DFT (PBE) gives perovskite KMgF3 a shear modulus (Hill average) of 43.13 GPa, a Young's modulus (Hill average) of 106.4 GPa, an elastic constant C11 of 122.6 GPa, an elastic constant C12 of 38.70 GPa and an elastic constant C44 of 43.95 GPa. In the lab, it shows a shear modulus of 48.86 GPa (perovskite, single crystal, 298 K, Hill average of single-crystal constants, ultrasonic pulse), a C11 of 138 GPa, a C12 of 44.1 GPa (298 K, ultrasonic pulse superposition) and a C44 of 49.83 GPa.

DFT (PBEsol) gives ZnSiN2 in P3m1, #156 (remark: doubtful) a mean electronic relative permittivity of 5.886 and a long-wavelength refractive index (mean over directions) of 2.426. Experimentally, ZnSiN2 (Pna21) has a refractive index of 2.179 (film, at 676.4 nm, in the basal plane, TE min guided mode, assumed to be n_x).

r2SCAN meta-GGA gives Li2BAsO4 in P21 a net moment of 0.0 μB/atom.

DFT (PBEsol) predicts that AuSb2 in Pa-3 (at 8 GPa) has a density of states within about 0.4 eV of the Fermi level of 0.381 states/eV per atom, a shear modulus (Hill average) of 33.87 GPa, a Young's modulus (Hill average) of 93.30 GPa, an elastic constant C11 of 186.3 GPa, an elastic constant C12 of 97.04 GPa and an elastic constant C44 of 28.13 GPa.

r²SCAN+rVV10 predicts that the MgGa2GeO6 (11-20) surface in R3, #146 (against: GaAs) has a surface semilocal ionisation energy of 8.41 eV and a surface semilocal electron affinity of 4.62 eV.

r2SCAN meta-GGA gives cubic LuH2 a phonon-limited resistivity at 300 K along the best direction in r2SCAN of 13.62 μΩ cm.

DFT (PBEsol) gives K4HgP2 in R-3m a lowest optical phonon at the zone centre (negative if imaginary) of 52.22 cm⁻¹, a mean lattice thermal conductivity at 300 K of 1.183 W/(m K), a lattice thermal conductivity across the c axis at 300 K of 1.185 W/(m K), a lattice thermal conductivity along the c axis at 300 K of 1.179 W/(m K) and a mean lattice thermal conductivity at 300 K with a single isotope of each element of 1.185 W/(m K).

DFT-LDA predicts that PtAl3 in P-6m2, #187 has a mean Fermi velocity of 7.186 10⁵ m/s.

r2SCAN meta-GGA predicts that B2 PdCu in Pm-3m (+2% uniaxial strain along [110], other dimensions held) has a lowest optical phonon at the zone centre (negative if imaginary) of 195.2 cm⁻¹.

PBEsol predicts that SiC: 4H-SiC with 3 C and 1 H added, and 1 Si removed, in charge state +1, structure fa0c0e has an energy from the start of -0.45 eV.

DFT (PBE) predicts that W has a density of 18.92 g/cm³, an energy above competing phases of -1 meV/atom, a cohesive energy of 8.40 eV/atom and a states at Fermi level of 0.43 per eV per atom. Experimentally, W (Im-3m) has a density of 19.3 g/cm³ (cubic) and a cohesive energy of 8.8 eV per atom (sublimation energy).

HSE06 hybrid DFT predicts that Na2PdAs2 in Cmcm, #63 has a calculated band gap of 0.9 eV.

r²SCAN+rVV10 gives Gd2SbO4Cl in I4/mmm, #139 a largest atomic moment of 6.88 μB, a magnetisation of 0.63 T and a lead of parallel spins over the best other order of -2 meV per magnetic atom.

DFT (PBE) predicts that TiVF6 in P-31c, #163 has a density of 3.40 g/cm³, an energy above competing phases of 39 meV/atom and a cohesive energy of 5.32 eV/atom.

r²SCAN+rVV10 predicts that Ge2P2S6 in R-3, #148 has an energy of formation of -0.2 eV/atom.

r²SCAN+rVV10 predicts that Tl2MnO4 in C2/m, #12 has a largest atomic moment of 0.90 μB, a magnetisation of 0.10 T, a size of the spin polarisation at Fermi level of 100 % and a lead of parallel spins over the best other order of 19 meV per magnetic atom.

DFT (PBEsol) gives MgPdIn in F-43m, #216 a volume of 21 Å³/atom.

r2SCAN meta-GGA gives ZrPtSn in F-43m, #216 a density of 10.37 g/cm³, an energy above competing phases of -267 meV/atom and a cohesive energy of 6.03 eV/atom.

r2SCAN meta-GGA gives CeReB2 in Pnma, #62 a net moment of 0.0 μB/atom.

SevenNet-l3i5 (machine-learned potential) predicts that ScAlN2 in P3m1, #156 (+0.8% biaxial strain in the (0001) plane) has an energy relative to the unstrained cell of 1.173 meV/atom and a mean in-plane stress, positive in tension of 1.823 GPa.

r²SCAN+rVV10 predicts that Mg2BiI in P-3m1, #164 (remark: or more) has a hole mass in the heaviest direction of 50 mₑ.

r²SCAN, from the optical spectrum predicts that Zr3Cu4Si2 in P-62m, #189 has a plasma energy of the free electrons of 2.12 eV.

r²SCAN+rVV10 gives Al3SbTe6 in P31m, #157 an exfoliation energy of 15.2 meV/Å².

r²SCAN+rVV10 predicts that CaOs2Si2 in I4/mmm, #139 has a volume of 17 Å³/atom.